Calculated properties

Pu3SnC [Pm-3m] | r2SCAN | NN Pu–C separation: 2.46 angstrom | NN Pu–Sn separation: 3.47 angstrom
Sr2GeF8 [C2/m] | r2SCAN | electron density-of-states effective mass: 0.69 mₑ | effective density of states at the conduction band edge at 300 K: 1.4e+19 cm^-3 | spacing of the two lowest CBs: 3.23 eV | effective hole mass: 3.5 mₑ | hole DOS mass mdh: 12 mₑ | valence-band effective DOS at 300 K: 1e+21 cm^-3
BiNiSc2O6 [R3] | r2SCAN+U | ab-plane hole mass: 14 mₑ | hole effective mass along [001]: 14 mₑ
delafossite CuLaO2 [R-3m, #166], n-type carriers | r2SCAN+SOC | peak relaxation-time-normalized power factor at 300 K: 13 ×10¹⁰ W/(m K² s) | peak relaxation-time-normalized power factor at 600 K: 34 ×10¹⁰ W/(m K² s) | peak relaxation-time-normalized power factor at 900 K: 56 ×10¹⁰ W/(m K² s)
C28H30MnN6O8S2 [P-1] | r2SCAN+rVV10 | NN N–Mn separation: 2.16 angstrom
NaFeF3 [Pnma] | r2SCAN+U shifted to the HSE06 gap | refractive index extrapolated to infinite wavelength: 1.47 | electronic contribution to the dielectric constant: 2.17 | 589 nm refractive index: 1.48 | optical anisotropy Δn in the long-wavelength limit: 0.003 | Δn at 589 nm: 0.003 | νd: 63
Mn2Pt9Al [P4/mmm] | r2SCAN | average atomic basin volume of manganese from Bader analysis: 9.6 Å³ | average atomic basin volume of platinum from Bader analysis: 17.1 Å³ | average atomic basin volume of aluminum from Bader analysis: 5.1 Å³
In2Zn4Sr3 [C2/m, #12] | r2SCAN | Sr 4d PDOS at EF (states/eV/Sr atom): 0.62 | Zn 3d PDOS at EF (states/eV/Zn atom): 0.007 | In 5s PDOS at EF (states/eV/In atom): 0.023 | In 5p PDOS at EF (states/eV/In atom): 0.77
Pb2Ir [Fm-3m, #225] | MACE-MPA-0 (machine-learned potential) | bulk modulus: 85 GPa
GaAgTe2 [I-42d, #122], under uniaxial strain of -2.25% in the [110] direction | r2SCAN | minimum optical phonon frequency ω_min at the Γ point (imaginary modes negative): 29.78 cm⁻¹
NbP4O12 [C2/c] | HSE06 | theoretical energy gap: 2.37 eV
ReRbO3S [P2_1/c, #14] | r2SCAN (remark: has imaginary modes) | wavenumber of the most imaginary phonon mode: -29 cm⁻¹ | highest lattice vibrational frequency: 988 cm⁻¹ | highest LO phonon frequency at Γ: 986 cm⁻¹
InAu2CuTe4 [I-42m, #121] | r2SCAN+rVV10 | ratio of absorption cross-section to particle volume for a small sphere suspended in water at wavelengths of 400 to 700 nm: 13 μm²/μm³ | ratio of absorption cross-section to particle volume for a small sphere suspended in water at wavelengths of 700 to 1350 nm: 20 μm²/μm³
In2Ba6OF [Fm-3m, #225] | r2SCAN+rVV10 (remark: metallic, and in good metals electrons carry most of the heat) | B/G ratio: 1.84 | longitudinal wave velocity: 3.19 km/s | speed of sound (transverse waves): 1.79 km/s | average speed of sound: 1.99 km/s | Debye temp.: 185 K | minimal lattice thermal conductivity (k_min): 0.36 W/(m K)
InZnPtTi [F-43m, #216] | PBEsol | heat of formation: -0.44 eV per atom
C8H24Ge2InP [P-1, #2] | r2SCAN+rVV10 | NN C–H separation: 1.09 angstrom | NN Ge–C separation: 1.95 angstrom | NN In–C separation: 2.18 angstrom | NN Ge–P separation: 2.31 angstrom
GaN, Cd-Sn pair (Cd_Ga–Sn_Ga) | HSE06 | pairing energy (positive means attraction) for Fermi energy at the valence band edge: 0.08 eV | pairing energy (positive means attraction) for Fermi energy at mid-gap: 0.45 eV | pairing energy (positive means attraction) for Fermi energy at the conduction band edge: 0.45 eV | pairing energy (positive means attraction) for neutral pair from neutral constituents: 3.18 eV
zinc-blende CdS [F-43m, #216] | LDA | shear modulus (isotropic average): 18.6 GPa | isotropic Young's modulus: 51.1 GPa | ν (polycrystalline): 0.374 | second-order elastic constant C11: 81.5 GPa | second-order elastic constant C12: 61.0 GPa | second-order elastic constant C13: 61.0 GPa [lab value: CdS (P63mc): shear modulus 15 GPa, Young's modulus 45 GPa, Poisson's ratio 0.364 (isotropic average of measured elastic constants)]
ordered Rb0.5K0.5SnBr3 [R3, #146] | r2SCAN+rVV10 | theoretical energy gap: 2.42 eV
ordered Mg0.5Cd0.5S0.5Se0.5 [Pmm2, #25] | PBEsol | minimum optical phonon frequency ω_min at the Γ point (imaginary modes negative): 62.66 cm⁻¹ | κl,avg (300 K): 7.944 W/(m K) | mean phonon thermal conductivity κph at 300 K, excluding phonon-isotope scattering: 8.196 W/(m K)
GdTlS2 [R-3m, #166] | r2SCAN+rVV10 | vibrational free energy F_vib at T = 50 K: 25 meV atom⁻¹ | vibrational free energy F_vib at T = 100 K: 18 meV atom⁻¹ | vibrational free energy F_vib at T = 298 K: -45 meV atom⁻¹ | vibrational free energy F_vib at T = 600 K: -202 meV atom⁻¹ | vibrational free energy F_vib at T = 1000 K: -469 meV atom⁻¹
Mg2CdZnTe4 [P-4m2], +3% biaxial strain in the (110) plane | r2SCAN | strain energy per atom: 7.631 meV atom⁻¹ | ⟨σ∥⟩ (tension positive): 1.209 GPa
Rh12SrB6 [R-3m, #166] | r2SCAN | Drude plasma energy ħΩ_p: 3.17 eV | root mean square (RMS) electron velocity on the Fermi surface: 2.49 ×10⁵ m/s | ρ·λ: 13.9 ×10⁻¹⁶ Ω m² | minimum plasma frequency: 2.99 eV | max. plasma freq.: 3.51 eV | electrical resistivity times electron mean free path (ρ·λ) for transport along the best axis: 12.5 ×10⁻¹⁶ Ω m²
CS2 [Cmce, #64], P = 1 GPa | LDA | volume: 20.0 A^3/atom